When AgRbSb₂S₄ in C2 (using the RbKSb₂S₄ cell parameters) is calculated with PBEsol (remark: doubtful: a control may not isolate what it is meant to, or may not be quite as described; without LO-TO splitting), the highest optical phonon frequency at Γ is 321 1/cm.
We ran r2SCAN on NbSnF₆ in C2/m (remark: has imaginary modes; without LO-TO splitting) and found that its highest optical phonon frequency at Γ is 598 1/cm.
When RbFeCl₃·2H₂O in Pcca is calculated with r2SCAN+U (remark: without LO-TO splitting), the highest optical phonon frequency at Γ is 3542 1/cm.
When MnNi5 in P-6m2 is calculated with PBEsol (remark: without LO-TO splitting), the highest optical phonon frequency at Γ is 318 1/cm.
When Al₂MgBa₂As₄ in C2/m is calculated with r2SCAN+rVV10 (remark: without LO-TO splitting), the highest optical phonon frequency at Γ is 390 1/cm.
We ran PBEsol on La2PdZn in Amm2 (remark: without LO-TO splitting) and found that its highest optical phonon frequency at Γ is 160 1/cm.
We ran SevenNet-0 (machine-learned potential) on CuNiPtHf in Pmmm (remark: without LO-TO splitting) and found that its highest optical phonon frequency at Γ is 190 1/cm.
When Pb₂RuCaO₆ in R3̄ is calculated with HSE06 (remark: without LO-TO splitting), the highest optical phonon frequency at Γ is 692 1/cm.
We ran CHGNet 0.3.0+D3(BJ) (machine-learned potential) on 1T-SnS₂ (remark: without LO-TO splitting) and found that its highest optical phonon frequency at Γ is 271 1/cm. Experimentally, SnS2 (P-3m1) has a highest zone-centre phonon of 339 cm⁻¹ (single crystal, room-temperature far-infrared reflectivity).
When BaSrSi in P4₂/mmc is calculated with SevenNet-0 (machine-learned potential) (remark: without LO-TO splitting), the highest optical phonon frequency at Γ is 179 1/cm.
When cubic BAs in F4̄3m is calculated with HSE06+D3 (remark: without LO-TO splitting), the highest optical phonon frequency at Γ is 739 1/cm. Experimentally, it has a highest zone-centre phonon of 698 cm⁻¹ (zinc blende, single crystal, 294 K, Raman spectroscopy).
When AlAuTe₂ in I4̄2d is calculated with SevenNet-l3i5 (machine-learned potential) (remark: without LO-TO splitting), the highest optical phonon frequency at Γ is 283 1/cm.
When SO₃ in P2₁/c is calculated with r2SCAN+D3(BJ) (remark: without LO-TO splitting), the highest optical phonon frequency at Γ is 1527 1/cm.
When ordered NbSe₀.₇₅S₁.₂₅ in P3m1 is calculated with GFN1-xTB (tight binding) (remark: doubtful: it relaxed to a cell whose proportions differ from the given one's by over 8%; without LO-TO splitting), the highest optical phonon frequency at Γ is 374 1/cm.
We ran HSE06 on In₃Na₃SeS₅ in P31m (at a pressure of 2 GPa) (remark: without LO-TO splitting) and found that its highest optical phonon frequency at Γ is 294 1/cm.
We ran r2SCAN on ScGa₄YN₆ in P3m1 (using the YGa₄AlN₆ cell parameters) (remark: without LO-TO splitting) and found that its highest optical phonon frequency at Γ is 797 1/cm.
When CuRbC₂ in P4₂/mmc is calculated with r2SCAN (remark: without LO-TO splitting), the highest optical phonon frequency at Γ is 1992 1/cm. When CuRbC2 (P42/mmc) is measured, the highest zone-centre phonon is 1949 cm⁻¹ (powder, FT-Raman).
We ran PBEsol on Al₄BSb₅ in R3m (remark: without LO-TO splitting) and found that its highest optical phonon frequency at Γ is 543 1/cm.
We ran MACE-MPA-0 (machine-learned potential) on Ga4Al3Sb4As3 in R3m (remark: without LO-TO splitting) and found that its highest optical phonon frequency at Γ is 324 1/cm.
We ran PET-OMat-S (machine-learned potential) on CoZrAs in P4/nmm (remark: without LO-TO splitting) and found that its highest optical phonon frequency at Γ is 262 1/cm.
We ran r2SCAN on BaCu(CO3)2 in P-1 (remark: has imaginary modes; without LO-TO splitting) and found that its highest optical phonon frequency at Γ is 1543 1/cm.
We ran r2SCAN on MgBaS₂O₈ in R3̄ ((101̄0) in-plane biaxial strain of +2.4%) (remark: without LO-TO splitting) and found that its highest optical phonon frequency at Γ is 1158 1/cm.
We ran r2SCAN on ZrTiO4 in I41md (remark: without LO-TO splitting) and found that its highest optical phonon frequency at Γ is 799 1/cm. Experiment gives ZrTiO4 (zirconium titanate, Zr/Ti disordered, Pbcn) a highest zone-centre phonon of 790 cm⁻¹ (powder, Raman spectroscopy).
When AuHf₅ in C2/m is calculated with PBEsol (remark: without LO-TO splitting), the highest optical phonon frequency at Γ is 149 1/cm.
When Ag₃SeF₂ in Immm is calculated with r2SCAN (remark: without LO-TO splitting), the highest optical phonon frequency at Γ is 244 1/cm.
We ran PBEsol on AuSr₂ in Pnnm ((010) in-plane biaxial strain of +2.4%) (remark: without LO-TO splitting) and found that its highest optical phonon frequency at Γ is 130 1/cm.
We ran PBEsol on InNi₂Ba₂ in R3̄m (remark: without LO-TO splitting) and found that its highest optical phonon frequency at Γ is 217 1/cm.
We ran MACE-MPA-0 (machine-learned potential) on Al₃In₄As₂Sb₅ in R3m (remark: without LO-TO splitting) and found that its highest optical phonon frequency at Γ is 309 1/cm.
We ran HSEsol on MgNbNi2 in P4/mmm (remark: without LO-TO splitting) and found that its highest optical phonon frequency at Γ is 297 1/cm.
When ordered Mg₀.₆Zn₀.₄ in P3̄m1 is calculated with PBEsol (remark: without LO-TO splitting), the highest optical phonon frequency at Γ is 286 1/cm.
We ran HSE06+D3 on AgAuN4Te2 in P-1 (+1.5% uniaxial strain along [010], other dimensions held) (remark: without LO-TO splitting) and found that its highest optical phonon frequency at Γ is 2547 1/cm.
We ran MACE-MPA-0 (machine-learned potential) on TaHfB₄ in Immm (remark: without LO-TO splitting) and found that its highest optical phonon frequency at Γ is 761 1/cm.